1. YCdGe (P63/mmc): PET-OMat-S (machine-learned potential) volume 22.5 Å³/atom
2. B2 AuMg (Pm-3m): AM05 volume 17.4 Å³/atom; vs measured: volume = 17.31 Å³/atom (diffraction)
3. TlMo3S3 (P63/m): r2SCAN+rVV10 volume 20.5 Å³/atom
4. 3C-carborundum (F-43m), (001) in-plane biaxial strain of -2.4%: MEAM (force field) volume 10.0 Å³/atom; vs measured: unstrained SiC (F-43m): volume = 10.35 Å³/atom (diffraction)
5. hexagonal LiO (P63/mmc): rev-vdW-DF2 volume 8.2 Å³/atom; vs measured: volume = 8.47 Å³/atom (diffraction)
6. α-LiFeO2-type lithium indate, (001) in-plane biaxial strain of +1.2%: PBEsol volume 11.0 Å³/atom
7. Cs2NaLuF6 (Fm-3m): PBE0 volume 18.6 Å³/atom
8. YSc4AlN6 (P4mm): PBEsol volume 11.4 Å³/atom
9. 3.65 Å phase (MgSi(OH)6) (P2_1): r2SCAN volume 6.9 Å³/atom
10. Cr3AlSi5 (C2): PBE volume 12.2 Å³/atom
11. SbOF (Aem2): PBE volume 19.4 Å³/atom; vs measured: SbOF (Pnma): volume = 16.62 Å³/atom (diffraction)
12. Hf2TiO6 (P2_1/c): PBE volume 11.9 Å³/atom
13. Al3PSb2 (P3m1): TPSS volume 26.6 Å³/atom
14. half-Heusler GdAuPb: r2SCAN volume 26.7 Å³/atom; vs measured: volume = 25.91 Å³/atom (diffraction)
15. K2PdBi2 (Cmcm): PBE volume 34.1 Å³/atom
16. CsZnSb2 (P2_1/c): r2SCAN volume 38.9 Å³/atom